Computed values

MnPd5As (No. 123), -1% equibiaxial strain in (001); DFT (r2SCAN) (remark: not the ground state); average DOS within approximately ±0.4 eV of the Fermi level 0.347 states/eV per atom; maximum local spin moment 4.215 μB
potassium auride oxide (K3AuO) (No. 221); r²SCAN + SOC (remark: The undoped crystal's own electrons and holes change the coefficient by 10 μV/K or more up to 10¹⁹ per cm³ at 600 K and up to 10²⁰ at 900 K, and the second set's often at heavier doping and lower temperature too. Those values, of which some even have their sign reversed, hang on the gap, and on giving electrons and holes the same relaxation time. r2SCAN usually makes a gap too narrow. HSE06 gives these bands a gap of 1.39 eV); S (undoped, τ ∝ 1/DOS, 600 K) -526 μV/K; S (undoped, τ ∝ 1/DOS, 900 K) -354 μV/K
Sc5Pt2Au3PbSn2Bi2 (No. 44); phonons at Γ and the response to a field (r²SCAN); DC dielectric constant specified in the AMSET settings 24.1; effective POP energy 21 meV
clinohedrite (CaZnSiO4·H2O), temperature: 600 K; DFT (r2SCAN); κL 2.5 W m-1 K-1; isotopically pure lattice thermal conductivity 2.5 W m-1 K-1; κ_lat (grain size 100 nm) 2.1 W m-1 K-1; lattice contribution to the thermal diffusivity 0.79 mm²/s; CV per unit volume 3.13 MJ/(m³ K)
RbClO4 (Pnma), electrons; r²SCAN + SOC; peak τ-scaled power factor σS²/τ at room temperature 3.1 ×10¹⁰ W/(m K² s); peak τ-scaled power factor σS²/τ at 600 K 8.6 ×10¹⁰ W/(m K² s); peak τ-scaled power factor σS²/τ at 900 K 16 ×10¹⁰ W/(m K² s)
PbBiAsO5 (No. 2); HISS; atomic volume 16.5 Å^3/atom
Nb2CoZn3 (No. 194); DFT (r2SCAN); product of resistivity and electron mean free path along the least favourable axis 17.6 ×10⁻¹⁶ Ω m²
wurtzite cadmium sulfide; DFT-PBEsol; atomic volume 24.7 Å^3/atom [measured: volume 25.12 Å³/atom (diffraction)]
BaMoO3(SeO3) (No. 14), (010) surface, terminated by half a layer of O over O, Mo, half a layer of O and Se, from the bulk band edges; hybrid DFT (HSE06); surface ionization potential 8.94 eV
MnAuAl2 (No. 123); DFT (r2SCAN); unscreened free-electron (Drude) plasma energy 6.35 eV; lowest of the three principal unscreened plasma energies 6.06 eV; lowest bulk plasmon energy 17.50 eV; plasmonic figure of merit −ε′/ε″ at 633 nm 0.20; solar energy absorption of an opaque layer 39 %; visible light transmittance of a 10 nm film 27 %
Hf8CN4 (R-3m); DFT (r2SCAN); ΔHf -1.36 eV per atom
CaYV2O6 (No. 7); r²SCAN+U shifted to the HSE06 gap; theoretical blueshift of the absorption onset from the bandgap 0.08 eV; lowest photon energy with direct absorption coefficient α_dir ≥ 10 μm⁻¹ 2.03 eV; ideal solar cell efficiency η (thickness L = 0.5 μm, direct absorption) 20.5 %
gamma-silicon nitride, V_{N} defect; r²SCAN with HSE06 band edges; number of unpaired electrons in the +3 charge state 0.00; number of unpaired electrons in the +2 charge state 1; number of unpaired electrons in the +1 charge state 0.00; number of unpaired electrons in the 0 charge state 1; number of unpaired electrons in the -1 charge state 0.00
Cd2Zn2SeTe3 (No. 160); Stillinger-Weber (force field); second-order elastic constant C44 20.43 GPa; Poisson's ratio νH in the Hill approximation 0.311; polycrystalline longitudinal sound velocity 3.713 km s⁻¹; transverse wave speed cT in a polycrystalline solid 1.944 km s⁻¹; Debye temperature from elastic constants 209.7 K
2H beta-copper(I) thiocyanate, Si_{N} defect, host decomposition products as atomic reservoirs; r²SCAN with HSE06 band edges; E_form at the VBM (q = +1) 5.74 eV; E_form at the VBM (q = 0) 6.20 eV; E_form at the VBM (q = -1) 7.71 eV
SiO2 (001) (P4_12_12)/ferroelectric orthorhombic HfO2 (110) interface, coincidence cell 2; r²SCAN+rVV10; minimum atom–atom distance between film and substrate 1.60 Å
(0001)-oriented SiGe surface (No. 187), H-terminated 6.4 Å slab; HSE06@PBE; theoretical minimum direct band gap 1.886 eV
Sr4SnTe5 (I4/mmm); hybrid DFT (HSE06); theoretical minimum direct band gap 1.214 eV
Ti2Mn2RhIrAl2 (No. 115); DFT (r2SCAN); net magnetic moment μ 0.00 μ_B/atom
HoBi2O4Br (No. 123), electrons; hybrid DFT (HSE06); Seebeck coefficient at room temperature and a carrier concentration of 1e+18 cm⁻³ -328 μV/K; Seebeck coefficient at room temperature and a carrier concentration of 1e+19 cm⁻³ -147 μV/K; Seebeck coefficient at room temperature and a carrier concentration of 1e+20 cm⁻³ -40 μV/K
hexagonal V2AlC (0001)/cubic LuS (100) interface; r²SCAN+rVV10; work of separation per unit area 2.53 J/m²; minimum atom–atom distance between film and substrate 2.44 Å; contact potential difference (CPD) 2.45 eV
Sr4Mg3Al (P4/mmm); DFT (r2SCAN); product of resistivity and electron mean free path along the least favourable axis 23.4 ×10⁻¹⁶ Ω m²
Cd4ZnTe5 (No. 160); DFT-PBEsol; Debye temperature from elastic constants 169.1 K
SrCaLa2Co (P4/mmm); DFT (r2SCAN); zz component of the Sr electric-field-gradient tensor in its principal axis system -0.58 ×10²¹ V/m²; EFG asymmetry parameter η at the Sr site 0.00; Sr NQCC (absolute value) 4.29 MHz; highest NQR transition frequency for Sr 0.715 MHz; zz component of the Ca electric-field-gradient tensor in its principal axis system -5.58 ×10²¹ V/m²; EFG asymmetry parameter η at the Ca site 0.00